[GGA-PBEsol] rhombohedral ordered Sc0.5Ga0.5N [R-3m, no. 166]: min. optical phonon freq. at Γ (imag. as negative) = 134.7 cm^-1, isotropic average of the lattice thermal conductivity tensor at 300 K = 10.38 W m⁻¹ K⁻¹, lattice thermal conductivity perpendicular to the c axis at 300 K = 11.15 W m⁻¹ K⁻¹, phonon thermal conductivity along the c-axis at 300 K = 8.834 W m⁻¹ K⁻¹, average lattice thermal conductivity of the isotopically pure crystal at 300 K = 10.43 W m⁻¹ K⁻¹
[GGA-PBEsol] germanium-II: min. optical phonon freq. at Γ (imag. as negative) = 71.61 cm^-1
[GGA-PBEsol] antifluorite potassium selenide [Fm-3m, no. 225], external pressure of 1 GPa: min. optical phonon freq. at Γ (imag. as negative) = 130.4 cm^-1, isotropic average of the lattice thermal conductivity tensor at 300 K = 3.952 W m⁻¹ K⁻¹, average lattice thermal conductivity of the isotopically pure crystal at 300 K = 4.003 W m⁻¹ K⁻¹
[GGA-PBEsol] magnesite (MgCO3) [R-3c]: min. optical phonon freq. at Γ (imag. as negative) = 213.4 cm^-1, isotropic average of the lattice thermal conductivity tensor at 300 K = 16.19 W m⁻¹ K⁻¹, lattice thermal conductivity perpendicular to the c axis at 300 K = 16.28 W m⁻¹ K⁻¹, phonon thermal conductivity along the c-axis at 300 K = 16.01 W m⁻¹ K⁻¹, average lattice thermal conductivity of the isotopically pure crystal at 300 K = 16.55 W m⁻¹ K⁻¹ [experiment: thermal conductivity 7.32 W/(m K) (polycrystal, 99% dense, 308 K, steady state), thermal conductivity 5.83 W/(m K) (magnesite, polycrystal, 298 K, average over crystal orientations), thermal conductivity 5.83 W/(m K) (magnesite)]
[GGA-PBEsol] orthorhombic iron disulfide, external pressure of 5 GPa: min. optical phonon freq. at Γ (imag. as negative) = 213.7 cm^-1, isotropic average of the lattice thermal conductivity tensor at 300 K = 82.71 W m⁻¹ K⁻¹, average lattice thermal conductivity of the isotopically pure crystal at 300 K = 90.47 W m⁻¹ K⁻¹ [experiment: FeS2 (Pa-3) at ambient pressure: thermal conductivity 48 W/(m K) (300 K, steady-state longitudinal heat flow)]
[GGA-PBE] SrWS4 [I41/a]: min. optical phonon freq. at Γ (imag. as negative) = 30.49 cm^-1
[GGA-PBEsol] SrZn2Ag [P4/mmm]: min. optical phonon freq. at Γ (imag. as negative) = 87.89 cm^-1
[GGA-PBEsol] cubic perovskite cesium calcium fluoride [Pm-3m, no. 221], external pressure of 6 GPa: min. optical phonon freq. at Γ (imag. as negative) = 110.7 cm^-1, isotropic average of the lattice thermal conductivity tensor at 300 K = 2.916 W m⁻¹ K⁻¹, average lattice thermal conductivity of the isotopically pure crystal at 300 K = 2.926 W m⁻¹ K⁻¹
[PBE+D3] GaAlP2 [P-4m2]: min. optical phonon freq. at Γ (imag. as negative) = 118.7 cm^-1, direction-averaged optical dielectric constant = 9.257, mean long-wavelength refractive index = 3.043
[MACE-MPA-0+D3(BJ) (machine-learned potential)] BiSbSe2Te [C2/m]: min. optical phonon freq. at Γ (imag. as negative) = 42.27 cm^-1
[r²SCAN] Ti2InB [P63/mmc]: min. optical phonon freq. at Γ (imag. as negative) = 62.55 cm^-1
[PET-OMat-S (machine-learned potential)] orthorhombic InAl2Sb2As [Imm2, no. 44]: min. optical phonon freq. at Γ (imag. as negative) = 57.48 cm^-1